Computed values

CoTiW₂S₆ (Cmcm)
functional: r2SCAN+rVV10
formation energy from the elements: -0.95 eV/atom

TiPtGe (P-6m2)
functional: GGA-PBEsol
formation energy from the elements: -0.82 eV/atom

MnNi₂Pt₃ (P-3m1)
functional: r²SCAN
formation energy from the elements: -0.31 eV/atom

ordered Cs₀.₅K₀.₅InO (Cm)
functional: r2SCAN+D3(BJ)
remark: doubtful: it includes the strain energy of another functional's geometry
formation energy from the elements: -1.26 eV/atom

VHfTaSe₆ (R3)
functional: rev-vdW-DF2
formation energy from the elements: -0.93 eV/atom

ordered Cd₀.₁₂₅Hg₀.₁₂₅Zn₀.₇₅Se (P-42m)
functional: HSE
formation energy from the elements: -0.78 eV/atom

MoOs3 (Pmmn)
functional: HSE
formation energy from the elements: -0.03 eV/atom

C₁₆H₁₀AgClN₄O₆ (P-1)
functional: r2SCAN+rVV10
formation energy from the elements: -0.05 eV/atom

stannous iodide (SnI₂) (P6₃mc)
functional: r2SCAN+rVV10
formation energy from the elements: -0.52 eV/atom
expt.: SnI2 (C2/m): formation enthalpy = -143.9 kJ/mol (298 K)

Sc₄SiTe₃ (P2/c)
functional: r²SCAN
formation energy from the elements: -1.24 eV/atom

LaCuTe2 (Pnma)
functional: r2SCAN+rVV10
formation energy from the elements: -1.11 eV/atom

TlPSe₂S (Immm)
functional: r2SCAN+rVV10
formation energy from the elements: -0.30 eV/atom

Mg₂RhAl₃ (R-3m)
functional: HSE
formation energy from the elements: -0.51 eV/atom

B-phase vanadium(IV) oxide
functional: r²SCAN
formation energy from the elements: -2.64 eV/atom
expt.: VO2 (II): formation enthalpy = -721 kJ/mol, or -2.49 eV/atom (298 K)

dibismuth tritelluride (Bi₂Te₃) (C2/m)
functional: r2SCAN+rVV10
formation energy from the elements: -0.24 eV/atom
expt.: Bi2Te3 (R-3m): formation enthalpy = -79.21 kJ/mol (powder, 298 K, EMF of concentration cells)

Ti2Mo2S5Te3 (P3m1)
functional: MS-B86bl
remark: doubtful: it includes the strain energy of another functional's geometry
formation energy from the elements: -0.71 eV/atom